Computed values

Task: estimate the DFT-PBEsol result for NbO₈V₃ (Pm, #6).
Answer: lattice constant a 5.993 Å, lattice constant b 3.855 Å and lattice constant c 8.579 Å

Experiment gives MnNi3 (Pm-3m) a = 3.59 Å (295 K).
Q: What does DFT-r2SCAN give for L12 MnNi₃?
A: The lattice constant a is 3.548 Å, the density is 8.589 g/cm³, the mean distance to the nearest neighbour is 2.509 Å, the shortest distance from Ni to its first shell of neighbours is 2.509 Å and the longest distance from Ni to its first shell of neighbours is 2.509 Å.

Q: What does DFT-r2SCAN give for Cu₆Ge (R3̄m, #166) (at a pressure of 2 GPa)?
A: The lattice constant a is 4.061 Å, the lattice constant c is 17.45 Å, the density is 9.075 g/cm³, the mean distance to the nearest neighbour is 2.460 Å, the shortest distance from Ge to its first shell of neighbours is 2.490 Å and the longest distance from Ge to its first shell of neighbours is 2.498 Å.

Task: estimate the DFT-r2SCAN result for Bi substituting for Ru in RuO2 (Pa-3) (25% Bi).
Answer: lattice constant a 5.055 Å, mean distance from the doped site to its 6 nearest neighbours 2.349 Å and change in volume per atom 13.48 %

Measurements on Ir2Y (Fd-3m) find a = 7.524 Å (C15 Cu2Mg type).
Q: What does rVV10 give for C15 Ir₂Y?
A: The lattice constant a is 7.652 Å.

In experiments on Tm (P63/mmc), a = 3.538, c = 5.555 Å.
Task: estimate the optB86b-vdW result for hexagonal close-packed thulium.
Answer: lattice constant a 3.515 Å and lattice constant c 5.457 Å

In experiments on GaS (P63/mmc), a = 3.585, c = 15.5 Å (hP8).
Q: What does r²SCAN+rVV10 give for β-gallium(II) sulfide?
A: The lattice constant a is 3.581 Å and the lattice constant c is 15.51 Å.

In the lab, HfO2 (tetragonal, P42/nmc) shows a density of 10010 kg/m³.
Q: What does DFT-r2SCAN give for ferroelectric orthorhombic hafnia?
A: The lattice constant a is 5.247 Å, the lattice constant b is 5.030 Å, the lattice constant c is 5.059 Å, the density is 10.47 g/cm³, the mean distance to the nearest neighbour is 2.060 Å and the shortest distance from Hf to its first shell of neighbours is 2.032 Å.

As measured, Zr3N4 (I-43d) has a = 6.74 Å (diffraction).
Task: estimate the revTPSS result for c-zirconium(IV) nitride (I4̄3d, #220).
Answer: lattice constant a 6.747 Å